Computed values

crystal	symmetry	measured	theory	result
Y3Ni2Cu4	C2/m	-	r2SCAN	E_hull 26 meV atom⁻¹; cohesive energy 4.40 eV per atom; D(EF) 0.69 per eV per atom; unrenormalized Sommerfeld coefficient γ0 14.67 mJ/(mol K²); theoretical density 6.63 g cm⁻³
YCuSn	P4/nmm	-	r2SCAN	E_hull 47 meV atom⁻¹; cohesive energy 4.39 eV per atom; D(EF) 0.29 per eV per atom; unrenormalized Sommerfeld coefficient γ0 2.01 mJ/(mol K²); theoretical density 6.82 g cm⁻³; formation energy with SOC -0.635 eV per atom
Sr3Fe2ZrO9	P-3m1	-	r²SCAN+U	E_hull 29 meV atom⁻¹; D(EF) 0.06 per eV per atom; unrenormalized Sommerfeld coefficient γ0 2.0 mJ/(mol K²); theoretical density 5.50 g cm⁻³
CeNi9Si4	I4/mcm	Sommerfeld coefficient 155 mJ/(mol K²) (at a low temperature, from the specific heat)	r2SCAN	E_hull 0.0 meV atom⁻¹; cohesive energy 5.19 eV per atom; D(EF) 0.79 per eV per atom; unrenormalized Sommerfeld coefficient γ0 26.0 mJ/(mol K²); theoretical density 7.60 g cm⁻³
Mn2FeRu	I4/mmm	-	r2SCAN	E_hull 76 meV atom⁻¹; cohesive energy 4.38 eV per atom; D(EF) 0.81 per eV per atom; unrenormalized Sommerfeld coefficient γ0 7.64 mJ/(mol K²); theoretical density 8.50 g cm⁻³
Zr5NiRu4	P4/mmm	-	r2SCAN	E_hull 36 meV atom⁻¹; cohesive energy 6.46 eV per atom; D(EF) 0.31 per eV per atom; unrenormalized Sommerfeld coefficient γ0 7.3 mJ/(mol K²); theoretical density 8.90 g cm⁻³
SrPd4Al8	I4/mmm	-	r2SCAN	E_hull 38 meV atom⁻¹; cohesive energy 4.28 eV per atom; D(EF) 0.25 per eV per atom; unrenormalized Sommerfeld coefficient γ0 7.7 mJ/(mol K²); theoretical density 5.64 g cm⁻³
LaPd5Sb	R-3	-	r2SCAN	E_hull 15 meV atom⁻¹; cohesive energy 4.54 eV per atom; D(EF) 0.31 per eV per atom; unrenormalized Sommerfeld coefficient γ0 5.18 mJ/(mol K²); theoretical density 10.1 g cm⁻³; formation energy with SOC -0.682 eV per atom
Ba4Pd3Ge	Pmm2	-	r2SCAN	E_hull 53 meV atom⁻¹; cohesive energy 3.63 eV per atom; D(EF) 0.52 per eV per atom; unrenormalized Sommerfeld coefficient γ0 9.84 mJ/(mol K²); theoretical density 6.15 g cm⁻³
LaZrTaN3	P21/m	-	r2SCAN	E_hull 54 meV atom⁻¹; cohesive energy 6.93 eV per atom; D(EF) 0.29 per eV per atom; unrenormalized Sommerfeld coefficient γ0 4.08 mJ/(mol K²); theoretical density 9.39 g cm⁻³; formation energy with SOC -1.608 eV per atom
Ni3CuGe2	Imma	-	r2SCAN	E_hull 111 meV atom⁻¹; cohesive energy 4.38 eV per atom; D(EF) 0.45 per eV per atom; unrenormalized Sommerfeld coefficient γ0 6.36 mJ/(mol K²); theoretical density 8.97 g cm⁻³
Ta2Si	Pnma	Ta2Si (C16, I4/mcm): density 13.5 g/cm³; Ta2Si (I4/mcm): formation enthalpy -30 kcal/mol (298 K)	r2SCAN	E_hull 29 meV atom⁻¹; cohesive energy 7.44 eV per atom; D(EF) 0.31 per eV per atom; unrenormalized Sommerfeld coefficient γ0 2.19 mJ/(mol K²); theoretical density 13.3 g cm⁻³; formation energy with SOC -0.594 eV per atom
Y2Al2GeSi	Amm2	-	r2SCAN	E_hull 0.0 meV atom⁻¹; cohesive energy 4.69 eV per atom; D(EF) 0.27 per eV per atom; unrenormalized Sommerfeld coefficient γ0 3.84 mJ/(mol K²); theoretical density 4.62 g cm⁻³
MgAg2Ga5	Pbam	-	r2SCAN	E_hull 108 meV atom⁻¹; cohesive energy 2.66 eV per atom; D(EF) 0.31 per eV per atom; unrenormalized Sommerfeld coefficient γ0 5.92 mJ/(mol K²); theoretical density 6.87 g cm⁻³
Sc4MgAgZn2	R-3m	-	r2SCAN	E_hull 18 meV atom⁻¹; cohesive energy 3.22 eV per atom; D(EF) 0.71 per eV per atom; unrenormalized Sommerfeld coefficient γ0 13.44 mJ/(mol K²); theoretical density 4.63 g cm⁻³
UWB4	Pbam	-	r2SCAN	E_hull 0.0 meV atom⁻¹; cohesive energy 6.91 eV per atom; D(EF) 0.38 per eV per atom; unrenormalized Sommerfeld coefficient γ0 5.46 mJ/(mol K²); theoretical density 12.17 g cm⁻³; formation energy with SOC -0.561 eV per atom
Ca13Zn2	P-1	-	r2SCAN	E_hull 36 meV atom⁻¹; cohesive energy 2.03 eV per atom; D(EF) 0.87 per eV per atom; unrenormalized Sommerfeld coefficient γ0 30.6 mJ/(mol K²); theoretical density 1.87 g cm⁻³
La11Ag9Au4	Cmmm	-	r2SCAN	E_hull 36 meV atom⁻¹; cohesive energy 3.90 eV per atom; D(EF) 0.78 per eV per atom; unrenormalized Sommerfeld coefficient γ0 43.9 mJ/(mol K²); theoretical density 8.48 g cm⁻³; formation energy with SOC -0.463 eV per atom
Sc3CoGa	Fmmm	-	r2SCAN	E_hull 127 meV atom⁻¹; cohesive energy 4.27 eV per atom; D(EF) 0.74 per eV per atom; unrenormalized Sommerfeld coefficient γ0 8.75 mJ/(mol K²); theoretical density 4.65 g cm⁻³
Y2W2C3	C2/m	-	r2SCAN	E_hull 0.0 meV atom⁻¹; cohesive energy 7.14 eV per atom; D(EF) 0.21 per eV per atom; unrenormalized Sommerfeld coefficient γ0 3.43 mJ/(mol K²); theoretical density 9.34 g cm⁻³; formation energy with SOC -0.417 eV per atom
Sr2Pt2Si	C2/c	-	r2SCAN	E_hull 62 meV atom⁻¹; cohesive energy 4.88 eV per atom; D(EF) 0.40 per eV per atom; unrenormalized Sommerfeld coefficient γ0 4.75 mJ/(mol K²); theoretical density 8.55 g cm⁻³; formation energy with SOC -0.932 eV per atom
Sc2ZrN	Immm	-	r2SCAN	E_hull 106 meV atom⁻¹; cohesive energy 5.63 eV per atom; D(EF) 0.77 per eV per atom; unrenormalized Sommerfeld coefficient γ0 7.28 mJ/(mol K²); theoretical density 4.41 g cm⁻³
Ti6CoZn5	Immm	-	r2SCAN	E_hull 41 meV atom⁻¹; cohesive energy 3.59 eV per atom; D(EF) 0.42 per eV per atom; unrenormalized Sommerfeld coefficient γ0 11.9 mJ/(mol K²); theoretical density 6.21 g cm⁻³
La2Pt2Ga	Cmmm	-	r2SCAN	E_hull 86 meV atom⁻¹; cohesive energy 5.51 eV per atom; D(EF) 0.62 per eV per atom; unrenormalized Sommerfeld coefficient γ0 7.35 mJ/(mol K²); theoretical density 10.14 g cm⁻³; formation energy with SOC -1.065 eV per atom